Within HSE12, Rh₇Au (space group #225) is found to have a calculated band gap of 0.00 eV.

The Y_Zr defect in ZrHfO₄ (space group #4) was studied in r2SCAN with HSE06 band edges, where its number of singly occupied orbitals in the +1 charge state equals 0.00, its number of singly occupied orbitals in the 0 charge state equals 1 and its number of singly occupied orbitals in the -1 charge state equals 0.00.

Within r²SCAN, Au₂AgCa₅ (space group #140) is found to have an interband part of Im ε(ω) at a photon energy of 0.5 eV of 74, an interband part of Im ε(ω) at a photon energy of 0.75 eV of 47, an interband part of Im ε(ω) at a photon energy of 1 eV of 36, an interband part of Im ε(ω) at a photon energy of 1.25 eV of 27, an interband part of Im ε(ω) at a photon energy of 1.5 eV of 18 and an interband part of Im ε(ω) at a photon energy of 2 eV of 8.1.

GaCuSeS (space group #9) was studied in HSE, where its calculated Eg^dir equals 1.74 eV and its bandgap calculated with spin–orbit coupling (SOC) equals 1.72 eV. In experiments on GaCuSeS (I-42d), the band gap is 2.08 eV (experimental value quoted from Samanta).